Simulation summary

Q: What does r2SCAN give for ε-hafnium dihydride in #139?
A: The ΔHf is -0.53 eV/atom.
Measurements on it find a formation enthalpy of -142 kJ/mol (H2 reaction calorimetry at 334 K).

Task: estimate the r²SCAN+rVV10 result for monoclinic Pb3AgBr6Cl2 in #12.
Answer: ΔHf -0.89 eV/atom

Q: What does r2SCAN give for monoclinic Pb2C2O4Cl2 in #12?
A: The ΔHf is -1.33 eV/atom.

Q: What does HSE06 give for tetragonal Hf4CP in #109 (remark: doubtful: it includes the strain energy of another functional's geometry)?
A: The ΔHf is -0.76 eV/atom.

Task: estimate the PET-MAD-S 1.6 (machine-learned potential) result for BaZn2 in C2/c.
Answer: ΔHf -0.22 eV/atom

Q: What does LDA give for NaCl-type cerium monoxide (remark: doubtful: it includes the strain energy of another functional's geometry)?
A: The ΔHf is -3.22 eV/atom.

Q: What does r2SCAN give for tetragonal Mn4SiSe2 in #139?
A: The ΔHf is -0.56 eV/atom.

Task: estimate the r2SCAN result for tetragonal Cu2TbGdO2Te2 in #99.
Answer: ΔHf -2.01 eV/atom

Task: estimate the RPA@r²SCAN result for orthorhombic vanadium tungsten boride (VWB2) in #38.
Answer: ΔHf -0.65 eV/atom

Q: What does MS-B86bl give for monoclinic Ag4SiGeS2Te4 in #8 (1/1 SL) (remark: doubtful: it includes the strain energy of another functional's geometry)?
A: The ΔHf is -0.08 eV/atom.

Task: estimate the r2SCAN result for TlAlCl2F4 in C2/m.
Answer: ΔHf -2.36 eV/atom

Task: estimate the LDA result for rhombohedral indium gallium aluminum phosphide (In6GaAlP8) in #160 (remark: doubtful: it includes the strain energy of another functional's geometry).
Answer: ΔHf -0.27 eV/atom